Computed values

Ag3InGa2Se6 (I-4), (110) surface, ending in 3 Se over Ag3In2Ga, from the bulk band edges by r2SCAN+rVV10 → surface ionisation energy 5.65 eV
Mn13Cr3O32 (C2/m, no. 12) by HSE → maximum absolute site-projected moment within Mn spheres 2.70 Bohr magnetons, maximum absolute site-projected moment within Cr spheres 1.77 Bohr magnetons
LuCOB (Ca4LuO(BO3)3) (Cm, no. 8) by r²SCAN → Pugh ratio (K/G) 2.46, speed of longitudinal sound waves 6.59 km s⁻¹, v_t 3.38 km s⁻¹, average sound speed v_avg 3.79 km s⁻¹, Debye characteristic temperature 490 K, minimum lattice contribution to the thermal conductivity 1.4 W m-1 K-1
Rb2NbCl6 (Fm-3m) by r2SCAN+rVV10 → saturation magnetization 0.047 T
strontium orthoplumbate (Sr2PbO4) (Cmce, no. 64) by GGA-PBEsol → volume per atom 16.0 A^3/atom; vs measured: Sr2PbO4 (Pbam): volume 15.47 Å³/atom (diffraction)
Li2UCl6 (P-31c, no. 163) by r2SCAN+rVV10 → enthalpy of formation -2.15 eV atom⁻¹
P-3m1 MgBr2(0001)/P-3c1 Mg4Nb2O9(0001) by r2SCAN+rVV10 → work of separation 0.319 J/m^2, shortest film–substrate distance 2.87 Å, interface dipole potential -0.0259 eV
GdRuGe (Pnma, no. 62) by r²SCAN → abs(C_Q) for Ru 74.8 MHz, max. NQR freq. (Ru) 22.1 MHz, EFG V_zz (Ge) 5.52 ×10²¹ V/m², germanium electric field gradient (EFG) asymmetry parameter 0.39, abs(C_Q) for Ge 26.1 MHz, max. NQR freq. (Ge) 4.30 MHz
Cu2HgO4 (I4_1/a, no. 88), H_i, in equilibrium with the competing phases the host would decompose into by r2SCAN with HSE06 band edges (remark: further charges may be stable) → ΔE_f(q = +1) with the Fermi energy at the VBM -0.26 eV
Ba4BiAsO (Cmcm, no. 63) by r2SCAN+rVV10 → volume per atom 34.9 A^3/atom
BaGa2H2 (P-3m1), electrons by HSE06+SOC → absolute Seebeck coefficient S(T = 300 K) at doping level N = 1e+18 cm⁻³ -20 μV/K, absolute Seebeck coefficient S(T = 300 K) at doping level N = 1e+19 cm⁻³ -21 μV/K, absolute Seebeck coefficient S(T = 300 K) at doping level N = 1e+20 cm⁻³ -34 μV/K, absolute Seebeck coefficient S(T = 300 K) at doping level N = 1e+21 cm⁻³ -21 μV/K
Fe2RhI8 (Cm, no. 8) by r2SCAN+U+rVV10 → n(Fe 3d) per atom summed over filled states 6.2, centroid of the occupied Fe 3d PDOS (E_VBM = 0) -4.90 eV, n(Rh 4d) per atom summed over filled states 8.1, centroid of the occupied Rh 4d PDOS (E_VBM = 0) -2.22 eV, n(I 5p) per atom summed over filled states 5.3, centroid of the occupied I 5p PDOS (E_VBM = 0) -2.11 eV
Na2CaNpCl8 (P2/m, no. 10) by r2SCAN+rVV10 → calculated energy band gap 1.73 eV
α-aluminium arsenate, O_i, in the growth regime where the defect forms most readily by r2SCAN with HSE06 band edges → formation energy with the Fermi level at midgap 3.29 eV
ZrTaAlC (P-3m1, no. 164) by revTPSS → volume per atom 15.6 A^3/atom
Sc8AsP3Sb4 (I4/mmm, no. 139) by r²SCAN → a-axis length 7.973 Å, lattice parameter c 11.29 Å, volumetric mass density 4.695 g/cm³, mean distance to the closest neighbouring atom 2.806 Å
ZrTiTe3 (Cmc2_1, no. 36) by r2SCAN+rVV10 → Zr 4d partial density of states at the Fermi level per eV per Zr atom 0.25, Ti 3d partial density of states at the Fermi level per eV per Ti atom 0.44, Te 5s partial density of states at the Fermi level per eV per Te atom 0.003, Te 5p partial density of states at the Fermi level per eV per Te atom 0.065
C10H12CuN8S2 (P21/c) by r2SCAN+rVV10 → abs(C_Q) for S 33.9 MHz, max. NQR freq. (S) 17.0 MHz
Rb3YI6 (R-3, no. 148) by DFT-LDA → volume per atom 44.6 A^3/atom
YGaAl6N8 (P-42m, no. 111), Ca_Y, site fraction 1/4 by GGA-PBEsol → calculated largest E_g near the Fermi energy 2.497 eV, calculated occupied-unoccupied gap 0.000 eV
Na2NbO2(AsO4) (C2/c) by HSE → calculated energy band gap 5.00 eV
Mg2IrAg2 (I4/mmm) by r²SCAN → Ir 5d partial density of states at the Fermi level per eV per Ir atom 0.27, Ag 4d partial density of states at the Fermi level per eV per Ag atom 0.028
YNb3(PO4)6 (R3) by r²SCAN → nearest-neighbour bond length d(P–O) 1.49 Å, nearest-neighbour bond length d(Nb–O) 1.94 Å, nearest-neighbour bond length d(Y–O) 2.20 Å
LiSrN (P4_2/mmc, no. 131) by r²SCAN → volume per atom 18.0 A^3/atom